Pd$_{2}$RhSb$_{6}$ (P$\bar{3}$1m, No. 162) was studied in r2SCAN meta-GGA, where its CIELAB lightness L* equals 83, its a* value equals 0.00, its CIELAB yellow-blue coordinate b* equals -1 and its C*$_{ab}$ equals 1.
Within r2SCAN meta-GGA, h-Fe$_{7}$C$_{3}$(10$\bar{1}$2) surface is found to have a surface energy σ of 2.0 J/m².
Cs2PdPu3O12 (C2/m) was studied in r2SCAN meta-GGA, where its effective mass of holes in the a direction equals 0.14 m0, its effective mass of holes in the b direction equals 0.60 m0 and its m$_{h}$* (⊥ ab plane) equals 18 m0.
Bi (Pnma) (started as P21/m) was studied in PBEsol+D3(BJ) (remark: doubtful: the k-mesh, or the interpolation on it, may be too coarse), where its near-Fermi-level density of states (DOS, window half-width ≈ 0.2 eV) equals 0.446 states/eV per atom and its ⟨v$_{F}$⟩ equals 6.080 10⁵ m/s.
LaMnNiP2 (I-4m2) was studied in r2SCAN meta-GGA, where its net magnetization equals 0.8 μB/atom.
Within r2SCAN meta-GGA, MnSrAsF (P4/nmm, No. 129) (calculated at 600 K) is found to have a 50% quantile of the κ$_{L}$-weighted phonon frequency distribution of 59 cm-1 and a 90% quantile of the κ$_{L}$-weighted phonon frequency distribution of 144 cm-1.
CuAg3Ge2S4Te2 (P1) was studied in DFT (PBEsol), where its G$_{VRH}$ equals 18.54 GPa, its E$_{VRH}$ equals 50.44 GPa, its maximum phonon frequency at Γ (simulation cell) equals 387.0 cm-1, its excess enthalpy over a mechanical mixture of Imm2 Ag$_{2}$GeS$_{2}$Te and Imm2 Cu$_{2}$GeS$_{2}$Te equals 0.453 meV/atom, its Poisson's ratio (Voigt–Reuss–Hill average) equals 0.360 and its polycrystalline longitudinal sound velocity equals 3.943 km/s.
Within HSE06 hybrid DFT, Pt$_{10}$Sc$_{2}$SbAs (I4/mmm, No. 139) (remark: doubtful: it includes the strain energy of another functional's geometry) is found to have an excess enthalpy over a mechanical mixture of P4/mmm ScPt$_{5}$Sb and P4/mmm ScPt$_{5}$As of 13.72 meV/atom.
Pu$_{2}$Cs$_{3}$Br$_{9}$ (P$\bar{3}$m1, No. 164) was studied in r2SCAN+rVV10, where its E above hull equals 24 meV/atom, its cohesive energy of the solid equals 3.66 eV/atom, its calculated density equals 5.01 g cm⁻³ and its ΔH$_{f}$ (incl. SOC) equals -1.992 eV/atom.
TaRhGaO$_{6}$ (P4$_{2}$nm, No. 102) was studied in r2SCAN meta-GGA, where its average net Bader charge per Ga atom equals 2.05 e, its average net Bader charge per Rh atom equals 1.70 e, its average net Bader charge per Ta atom equals 3.05 e and its average net Bader charge per O atom equals -1.13 e.
Within r2SCAN meta-GGA, Al$_{4}$NiCoY$_{2}$ (Amm2, No. 38) is found to have a modulus of rigidity (G) of 57.2 GPa, a Young modulus of 143 GPa, a Poisson's ratio ν of 0.25, a calculated density of 4.73 g cm⁻³, an incompressibility K of 95.1 GPa and an A$_{U}$ of 0.62.
FeI$_{2}$ (C2/m, No. 12) (calculated at 300 K) was studied in r2SCAN+U+rVV10, where its cubic anharmonicity of the forces at classical thermal amplitudes as a percentage of the harmonic term equals 23, its four-phonon share of heat-carrying phonon scattering in per cent equals 8 and its percentage contribution of tunneling to thermal conductivity equals 4.
PtRh$_{2}$Fe (I$\bar{4}$m2, No. 119) was studied in r2SCAN meta-GGA, where its CIELAB lightness L* equals 88, its a* value equals 0.00, its CIELAB yellow-blue coordinate b* equals 1 and its C*$_{ab}$ equals 1.
(NH$_{4}$)$_{2}$HgCl$_{4}$·H$_{2}$O (Pbam, No. 55) was studied in r2SCAN+rVV10, where its mean Bader basin volume V$_{Bader}$ of N equals 14.4 Å³, its mean Bader basin volume V$_{Bader}$ of H equals 2.6 Å³, its mean Bader basin volume V$_{Bader}$ of Hg equals 22.2 Å³, its mean Bader basin volume V$_{Bader}$ of O equals 17.7 Å³ and its mean Bader basin volume V$_{Bader}$ of Cl equals 31.1 Å³.
PaCuTlS$_{4}$ (P2$_{1}$/m, No. 11) was studied in r2SCAN meta-GGA, where its optical absorption per unit volume of a small spherical particle in water between 400 and 700 nm equals 16 μm²/μm³ and its optical absorption per unit volume of a small spherical particle in water between 700 and 1350 nm equals 4.0 μm²/μm³.
A palladium-for-copper substitution (PdCu) in ZnCu$_{2}$SiSe$_{2}$S$_{2}$ (C2, No. 5) was studied in the study of a defect (r2SCAN, along one configuration coordinate), where its defect emission linewidth (FWHM) at T = 300 K equals 0.25 eV and its Huang–Rhys parameter S of the defect center equals 7.7.
Within r2SCAN meta-GGA, Hf3Au4Al2 (C2/m) is found to have an optical absorption per unit volume of a small spherical particle in water between 400 and 700 nm of 15 μm²/μm³ and an optical absorption per unit volume of a small spherical particle in water between 700 and 1350 nm of 5.0 μm²/μm³.
Au$_{2}$NaKSe$_{2}$ (Amm2, No. 38) was studied in r2SCAN meta-GGA, where its lowest optical phonon frequency at Γ (imaginary shown as negative) equals 21.97 cm-1, its mean electronic dielectric constant ε$_{∞}$ equals 5.000 and its static refractive index n(0) averaged over directions equals 2.236.
Within r2SCAN+rVV10, Bi$_{8}$AuPd$_{3}$ (R$\bar{3}$, No. 148) is found to have a real part ε$_{1}$ of the complex permittivity for 633 nm light of -11 and an imaginary part of the dielectric constant at a wavelength of 633 nm of 29.
Al$_{7}$AuLa$_{2}$ (P$\bar{4}$m2, No. 115) was studied in r2SCAN meta-GGA, where its electronic density of states N(E$_{F}$) with SO coupling equals 0.24 per eV per atom.
Within rVV10, a sheet of LiZnCl3 (Cmc21) (3 layers) is found to have a cleavage energy of 0.2 J/m².
α-CrSr$_{2}$O$_{4}$ was studied in r2SCAN meta-GGA, where its Néel temperature equals 82 K, its mean-field critical temperature equals 203 K, its Weiss temperature θ$_{W}$ equals -221 K, its width of the magnon spectrum equals 55 meV and its maximum magnon velocity v$_{max}$ equals 22 km/s. In experiments on it, the Néel temperature is 112 K (roughly, by magnetisation, on a polycrystal).
Within r2SCAN meta-GGA, RhTi$_{2}$C (R$\bar{3}$m, No. 166) is found to have an interband contribution to ε$_{2}$ at 0.5 eV of 55, an interband contribution to ε$_{2}$ at 0.75 eV of 48, an interband contribution to ε$_{2}$ at 1 eV of 39, an interband contribution to ε$_{2}$ at 1.25 eV of 25, an interband contribution to ε$_{2}$ at 1.5 eV of 17 and an interband contribution to ε$_{2}$ at 2 eV of 20.
Within PET-MAD-S 1.6 (machine-learned potential), Ga$_{2}$CdSe$_{2}$Te$_{2}$ (C2, No. 5) is found to have a V/N of 29 Å³ per atom.